Experimentally, HfNi3 (P63/mmc) has a formation enthalpy of -200 kJ/mol. When HfNi3 in Pm-3m, no. 221 (spin-unpolarized) is calculated with r²SCAN, the E_form is -0.47 eV/atom.
We ran r²SCAN+U on Sr2Co2O5 in P4/mmm, no. 123 and found that its E_form is -2.08 eV/atom.
We ran r²SCAN on LaY2HfN4 in P2/m, no. 10 and found that its E_form is -1.77 eV/atom.
We ran r²SCAN+D4 on C12H10S2 in P2_1/c, no. 14 and found that its E_form is 0.12 eV/atom.
We ran r²SCAN+rVV10 on CsLu2CuTeSe3 in Cmcm and found that its E_form is -1.54 eV/atom.
We ran r²SCAN+rVV10 on Rb3LaCl6 in R-3, no. 148 and found that its E_form is -2.49 eV/atom.
We ran PET-OMat-S+D3(BJ) (machine-learned potential) on GaBr2I in C2/m, no. 12 and found that its E_form is -0.97 eV/atom.
When Cs4TlAs3 in Pmm2, no. 25 is calculated with PET-MAD-S 1.6 (machine-learned potential), the E_form is -0.50 eV/atom.
We ran r²SCAN on Ti5Fe4Pd in P4/mmm and found that its E_form is -0.28 eV/atom.
Experiment gives Zn2SiO4 (willemite, R-3) a formation enthalpy of -2.434 eV/atom (298 K). We ran vdW-DF on Zn2SiO4 in I-42m, no. 121 and found that its E_form is -2.23 eV/atom.
When NH4(HCl)4Cl in I41/a is calculated with r²SCAN+rVV10, the E_form is -0.65 eV/atom.
When TaRu5 in P4/mmm, no. 123 is calculated with HSE, the E_form is 0.06 eV/atom.
When Ac3Zn2CoO9 in P-3m1, no. 164 is calculated with r²SCAN+U, the E_form is -2.57 eV/atom.
We ran HSE on Rb2InBiBr6 in R3, no. 146 and found that its E_form is -1.30 eV/atom.
When Ti3Al2 in R-3m, no. 166 is calculated with PET-OMat-S (machine-learned potential), the E_form is -0.30 eV/atom.
We ran HSE on hexagonal Sc3In and found that its E_form is -0.34 eV/atom.
We ran r²SCAN on PdSbSe in P213 and found that its E_form is -0.44 eV/atom.
When Mg6SiO8 in Fm-3m, no. 225 is calculated with r²SCANh, the E_form is -3.00 eV/atom.
When USnSe3 in P2_1/m, no. 11 is calculated with r²SCAN+rVV10, the E_form is -1.06 eV/atom.
When a configurationally random alloy of La3Ir0.875Nb0.125O7 in Cmcm, no. 63 is calculated with r²SCAN, the E_form is -2.95 eV/atom.
When KLaAg2I6 in R3 is calculated with PET-OMAD-S+D3(BJ) (machine-learned potential), the E_form is -1.13 eV/atom.
We ran r²SCAN on Na5TaO5 in C2/c, no. 15 and found that its E_form is -2.20 eV/atom.
We ran r²SCAN on Sc6RhAl5 in Cmmm, no. 65 and found that its E_form is -0.56 eV/atom.
We ran PET-OMat-S (machine-learned potential) on In2NiCu in P4/mmm, no. 123 and found that its E_form is 0.02 eV/atom.